{"compound": "orthorhombic thallium(I) perchlorate (TlClO4)", "space_group": "#62", "method": "DFT-r2SCAN", "vibrational contribution to the entropy at 50 K [J/(mol K)]": 46.2, "vibrational contribution to the entropy at 100 K [J/(mol K)]": 89.4, "vibrational contribution to the entropy at 200 K [J/(mol K)]": 143.4, "vibrational contribution to the entropy at 298 K [J/(mol K)]": 181.2, "vibrational contribution to the entropy at 600 K [J/(mol K)]": 264.0, "vibrational contribution to the entropy at 1000 K [J/(mol K)]": 333.6}
{"compound": "rhombohedral Ni3 Pd2 Pt1", "space_group": "#166", "system": "lattice fixed to that of Co₂PtNi₃", "method": "PBEsol+DMFT", "Sommerfeld coefficient γ [mJ/(mol K²)]": 43.050}
{"compound": "Bi7Ir3O18", "space_group": "Cm", "method": "DFT-r2SCAN", "E_hull [meV atom⁻¹]": 15, "crystal binding energy relative to isolated atoms [eV atom⁻¹]": 4.29, "D(EF) [per eV per atom]": 0.16, "bare Sommerfeld coefficient [mJ/(mol K²)]": 10.6, "ρ_calc [g/cm3]": 9.90, "ΔHf (incl. SOC) [eV atom⁻¹]": -1.022}
{"compound": "AgInSeS", "space_group": "Cc", "method": "r2SCAN+rVV10, harmonic, at constant volume", "isochoric heat capacity at 298 K from r2SCAN harmonic lattice dynamics [J/(mol K)]": 94.0}
{"compound": "21.2In₂O₃–42.4SnO₂–36.4GeO₂ glass (mol%)", "method": "r2SCAN+rVV10", "remark": "a learned potential made the glass", "vibrational entropy S_vib at 300 K [k_B per atom]": 2.42, "zero-point energy per atom [meV atom⁻¹]": 69.6}
{"compound": "orthorhombic Ca1 Pt2 Y3", "space_group": "#26", "method": "DFT-r2SCAN", "E_hull [meV atom⁻¹]": 19, "crystal binding energy relative to isolated atoms [eV atom⁻¹]": 5.24, "D(EF) [per eV per atom]": 0.97, "bare Sommerfeld coefficient [mJ/(mol K²)]": 13.80, "ρ_calc [g/cm3]": 7.59, "ΔHf (incl. SOC) [eV atom⁻¹]": -0.933}
{"compound": "rhombohedral Ca3 In2 Pd7", "space_group": "#166", "method": "DFT-r2SCAN", "E_hull [meV atom⁻¹]": 46, "crystal binding energy relative to isolated atoms [eV atom⁻¹]": 3.98, "D(EF) [per eV per atom]": 0.40, "bare Sommerfeld coefficient [mJ/(mol K²)]": 11.4, "ρ_calc [g/cm3]": 7.72}
{"compound": "tetragonal Pt2 Ru1 Ta1", "space_group": "#123", "method": "DFT-r2SCAN", "E_hull [meV atom⁻¹]": 14, "crystal binding energy relative to isolated atoms [eV atom⁻¹]": 7.04, "D(EF) [per eV per atom]": 0.64, "bare Sommerfeld coefficient [mJ/(mol K²)]": 6.04, "ρ_calc [g/cm3]": 18.47, "ΔHf (incl. SOC) [eV atom⁻¹]": -0.638}
{"compound": "tetragonal As1 Ce1 Ni1 O1", "space_group": "#129", "method": "DFT-r2SCAN", "E_hull [meV atom⁻¹]": 0.0, "crystal binding energy relative to isolated atoms [eV atom⁻¹]": 5.62, "D(EF) [per eV per atom]": 0.90, "bare Sommerfeld coefficient [mJ/(mol K²)]": 8.52, "ρ_calc [g/cm3]": 7.38, "lab value": "Sommerfeld coefficient 203.2 mJ/(mol K²)"}
{"compound": "Mg4AgGa", "space_group": "C2/m", "method": "DFT-r2SCAN", "E_hull [meV atom⁻¹]": 50, "crystal binding energy relative to isolated atoms [eV atom⁻¹]": 2.20, "D(EF) [per eV per atom]": 0.32, "bare Sommerfeld coefficient [mJ/(mol K²)]": 4.56, "ρ_calc [g/cm3]": 3.84}
{"compound": "Ni2Cu3Zn3", "space_group": "Pmmm", "method": "DFT-r2SCAN", "E_hull [meV atom⁻¹]": 23, "crystal binding energy relative to isolated atoms [eV atom⁻¹]": 3.32, "D(EF) [per eV per atom]": 0.40, "bare Sommerfeld coefficient [mJ/(mol K²)]": 7.52, "ρ_calc [g/cm3]": 8.91}
{"compound": "tetragonal ordered In₀.₄Ga₀.₂Al₀.₄N", "space_group": "#119", "method": "DFT-PBEsol", "lowest Γ-point phonon frequency excluding acoustic modes (imaginary reported as negative) [1/cm]": 85.70, "coefficient of linear expansion at 300 K averaged over the three principal axes [10⁻⁶/K]": 3.414, "Grüneisen coefficient at a temperature of 300 K": 0.738, "Cp at 300 K [J/(mol K)]": 35.50, "entropy S at T = 298.15 K [J/(mol K)]": 34.46}
{"compound": "orthorhombic F5 Sb1 Tl2", "space_group": "#63", "method": "r2SCAN+rVV10", "vibrational contribution to the entropy at 50 K [J/(mol K)]": 66.4, "vibrational contribution to the entropy at 100 K [J/(mol K)]": 140.0, "vibrational contribution to the entropy at 200 K [J/(mol K)]": 243.2, "vibrational contribution to the entropy at 298 K [J/(mol K)]": 313.6, "vibrational contribution to the entropy at 600 K [J/(mol K)]": 447.2, "vibrational contribution to the entropy at 1000 K [J/(mol K)]": 547.2}
{"compound": "monoclinic Ba1 In2 Sn8", "space_group": "#12", "method": "DFT-r2SCAN", "E_hull [meV atom⁻¹]": 142, "crystal binding energy relative to isolated atoms [eV atom⁻¹]": 3.06, "D(EF) [per eV per atom]": 0.41, "bare Sommerfeld coefficient [mJ/(mol K²)]": 10.8, "ρ_calc [g/cm3]": 6.52, "ΔHf (incl. SOC) [eV atom⁻¹]": -0.068}
{"compound": "tetragonal Ge1 Pt5 Y1", "space_group": "#123", "method": "DFT-r2SCAN", "E_hull [meV atom⁻¹]": 0.0, "crystal binding energy relative to isolated atoms [eV atom⁻¹]": 6.04, "D(EF) [per eV per atom]": 0.23, "bare Sommerfeld coefficient [mJ/(mol K²)]": 3.71, "ρ_calc [g/cm3]": 15.94, "ΔHf (incl. SOC) [eV atom⁻¹]": -0.790}
{"compound": "tetragonal Au1 Hf1", "space_group": "#129", "method": "PET-OMAD-S (machine-learned potential)", "lowest Γ-point phonon frequency excluding acoustic modes (imaginary reported as negative) [1/cm]": 95.03, "coefficient of linear expansion at 300 K averaged over the three principal axes [10⁻⁶/K]": 9.411, "Grüneisen coefficient at a temperature of 300 K": 1.886, "Cp at 300 K [J/(mol K)]": 49.46, "entropy S at T = 298.15 K [J/(mol K)]": 85.40}
{"compound": "cubic Al1 Mn2 Mo1", "space_group": "#225", "method": "PBEsol+DMFT", "Sommerfeld coefficient γ [mJ/(mol K²)]": 37.412}
{"compound": "rhombohedral vanadium ditelluride (VTe2)", "space_group": "#160", "system": "lattice fixed to that of TaTe₂", "method": "PBEsol+DMFT", "Sommerfeld coefficient γ [mJ/(mol K²)]": 22.128}
{"compound": "monoclinic Co3 Fe1 Pd2", "space_group": "#10", "system": "lattice fixed to that of FeCo₃Ni₂", "method": "PBEsol+DMFT", "Sommerfeld coefficient γ [mJ/(mol K²)]": 64.74}
{"compound": "Ni2Pt3", "space_group": "R-3m", "method": "DFT-r2SCAN", "E_hull [meV atom⁻¹]": 0.0, "crystal binding energy relative to isolated atoms [eV atom⁻¹]": 5.40, "D(EF) [per eV per atom]": 0.47, "bare Sommerfeld coefficient [mJ/(mol K²)]": 5.50, "ρ_calc [g/cm3]": 16.85, "ΔHf (incl. SOC) [eV atom⁻¹]": -0.113}
{"compound": "hexagonal Br1 La3 N2", "space_group": "#194", "method": "DFT-r2SCAN", "E_hull [meV atom⁻¹]": 0.0, "crystal binding energy relative to isolated atoms [eV atom⁻¹]": 5.43, "D(EF) [per eV per atom]": 0.41, "bare Sommerfeld coefficient [mJ/(mol K²)]": 5.76, "ρ_calc [g/cm3]": 6.64}
{"compound": "Ag2Al2TeSe3", "space_group": "C2", "method": "r2SCAN+rVV10", "vibrational contribution to the entropy at 50 K [J/(mol K)]": 60.8, "vibrational contribution to the entropy at 100 K [J/(mol K)]": 133.6, "vibrational contribution to the entropy at 200 K [J/(mol K)]": 239.2, "vibrational contribution to the entropy at 298 K [J/(mol K)]": 311.2, "vibrational contribution to the entropy at 600 K [J/(mol K)]": 444.8, "vibrational contribution to the entropy at 1000 K [J/(mol K)]": 545.6}
{"compound": "hexagonal In1 Ni3", "space_group": "#194", "method": "PBEsol+DMFT at 600 K with a fixed double counting, paramagnetic", "energy gap from paramagnetic DMFT [eV]": 0.0, "m*/m_band (DMFT)": 1.78, "γ_DMFT per f.u. [mJ/(mol K²)]": 27.1, "largest unscreened (instantaneous) local moment along one axis within DMFT [μ_B]": 1.00, "maximum persistent local magnetic moment along one axis in the paramagnetic state (DMFT) [μ_B]": 0.17, "lab value": "band gap 0 eV (a metal, no gap), Sommerfeld coefficient 51.6 mJ/(mol K²) (with the phonons' share taken from Ni₃Sn, at a low temperature, from the heat capacity, on a sintered polycrystal)"}
{"compound": "72.6HfO₂–27.4La₂O₃ glass (mol%)", "method": "r2SCAN+rVV10", "remark": "a learned potential made the glass", "vibrational entropy S_vib at 300 K [k_B per atom]": 2.79, "zero-point energy per atom [meV atom⁻¹]": 59.4}
{"compound": "YMg2Zn", "space_group": "Cmcm", "method": "DFT-r2SCAN", "E_hull [meV atom⁻¹]": 31, "crystal binding energy relative to isolated atoms [eV atom⁻¹]": 2.47, "D(EF) [per eV per atom]": 0.43, "bare Sommerfeld coefficient [mJ/(mol K²)]": 4.00, "ρ_calc [g/cm3]": 3.71}
{"compound": "tetragonal ordered Hf₀.₅Ti₀.₅Bi₂", "space_group": "#97", "method": "r2SCAN+rVV10", "E_hull [meV atom⁻¹]": 9, "crystal binding energy relative to isolated atoms [eV atom⁻¹]": 3.83, "D(EF) [per eV per atom]": 0.36, "bare Sommerfeld coefficient [mJ/(mol K²)]": 2.55, "ρ_calc [g/cm3]": 11.8, "ΔHf (incl. SOC) [eV atom⁻¹]": -0.158}
{"compound": "orthorhombic Al9 Ir3 Zr2", "space_group": "#63", "method": "DFT-r2SCAN", "E_hull [meV atom⁻¹]": 0.0, "crystal binding energy relative to isolated atoms [eV atom⁻¹]": 5.55, "D(EF) [per eV per atom]": 0.10, "bare Sommerfeld coefficient [mJ/(mol K²)]": 3.5, "ρ_calc [g/cm3]": 7.54, "ΔHf (incl. SOC) [eV atom⁻¹]": -0.888}
{"compound": "Sc4IrAu3", "space_group": "P4/mmm", "method": "DFT-r2SCAN", "E_hull [meV atom⁻¹]": 17, "crystal binding energy relative to isolated atoms [eV atom⁻¹]": 5.10, "D(EF) [per eV per atom]": 0.64, "bare Sommerfeld coefficient [mJ/(mol K²)]": 12.08, "ρ_calc [g/cm3]": 10.71, "ΔHf (incl. SOC) [eV atom⁻¹]": -0.930}
{"compound": "hexagonal Ir1 La1 Pt1", "space_group": "#187", "method": "DFT-r2SCAN", "E_hull [meV atom⁻¹]": 79, "crystal binding energy relative to isolated atoms [eV atom⁻¹]": 6.47, "D(EF) [per eV per atom]": 0.25, "bare Sommerfeld coefficient [mJ/(mol K²)]": 1.74, "ρ_calc [g/cm3]": 12.91, "ΔHf (incl. SOC) [eV atom⁻¹]": -0.874}
{"compound": "Pd2PtZn5", "space_group": "I4/mmm", "method": "DFT-r2SCAN", "E_hull [meV atom⁻¹]": 42, "crystal binding energy relative to isolated atoms [eV atom⁻¹]": 3.13, "D(EF) [per eV per atom]": 0.27, "bare Sommerfeld coefficient [mJ/(mol K²)]": 5.04, "ρ_calc [g/cm3]": 10.86, "ΔHf (incl. SOC) [eV atom⁻¹]": -0.467}
{"compound": "CsK2Sc(PO4)2", "space_group": "P-3m1", "method": "DFT-r2SCAN", "isochoric molar heat capacity at 50 K [J/(mol K)]": 64, "isochoric molar heat capacity at 100 K [J/(mol K)]": 136, "isochoric molar heat capacity at 200 K [J/(mol K)]": 210, "isochoric molar heat capacity at 298 K [J/(mol K)]": 252, "isochoric molar heat capacity at 600 K [J/(mol K)]": 311, "isochoric molar heat capacity at 1000 K [J/(mol K)]": 333}
{"compound": "hexagonal Ge1 Pt1 Ti1", "space_group": "#186", "method": "PBEsol+DMFT", "Sommerfeld coefficient γ [mJ/(mol K²)]": 3.102}